Cs5Hg6Sn5F29 (space group P2/m) by r2SCAN → density 5.70 g cm⁻³, energy relative to competing phases 18 meV per atom, atomization energy per atom 3.57 eV/atom
monoclinic Ta₂O₅ (space group P2₁/m) by r²SCAN+rVV10 (remark: doubtful: it relaxed to a cell whose proportions differ from the given one's by over 8%) → theoretical E_g (direct) 3.694 eV [experiment: Ta2O5 (Amm2): band gap = 4.0 eV (powder, diffuse reflectance)]
trigonal ZnSnTeO₆ (space group P312) by HSE06 → theoretical bandgap energy 3.40 eV
zinc blende ZnS, at a pressure of 4.5 GPa by PBEsol (remark: without LO-TO splitting) → highest optical phonon frequency at Γ 304 cm^-1 [experiment: ZnS (F-43m) at ambient pressure: highest zone-centre phonon = 276.9 cm⁻¹ (inelastic neutron scattering at room temperature)]
cubic MgPb₃S₄ (space group Pm3̄m) by LAK → theoretical bandgap energy 0.60 eV
orthorhombic FrPb₂Ta₃O₁₀ (space group Amm2) by r2SCAN → VB1–VB2 splitting at the VBM 0.23 eV, minimum energy separation to the next conduction band for states near the CBM 0.00 eV, minimum energy spacing between the highest and second-highest valence bands near the band edge 0.17 eV
hexagonal NaBaAg (space group P6̄m2) by r2SCAN → density 4.18 g cm⁻³, energy relative to competing phases 108 meV per atom, atomization energy per atom 2.06 eV/atom, D(E_F) 0.44 per eV per atom
zinc blende GaSb, (001) biaxial strain, ε = +2% by r2SCAN (remark: doubtful: so small a gap may close between the k-points) → theoretical bandgap energy 0.07 eV [experiment: unstrained GaSb (sphalerite, F-43m): band gap = 0.7 eV]
Na3NiO3 (space group Cmc21), transition: Néel by r²SCAN fit to orders → Curie–Weiss temperature Θ_CW from exchange parameters fitted to magnetic orderings -442 K, magnon bandwidth W from a fit to the energies of magnetic configurations 85 meV, magnon speed from a fit to the energies of magnetic configurations 36.6 km s⁻¹
B2 MgY (space group Pm3̄m), +1.6% [110] uniaxial strain by PBEsol → lowest ω_opt(Γ) (< 0 if imaginary) 222.5 cm^-1, λ_ep 0.506, mean free path l_e of conduction electrons at 300 K 2.707 nm
Zr7TiO16 (space group P1) by r2SCAN → ε_s 29.1
RbCrO2 (space group R-3m) by r²SCAN+U+rVV10 → minimum energy spacing between the highest and second-highest valence bands near the band edge 0.46 eV, hole effective mass in the lightest direction 3.21 m_e, highest hole effective mass in any crystal direction 10.27 m_e, VB1–VB2 splitting at the VBM 0.84 eV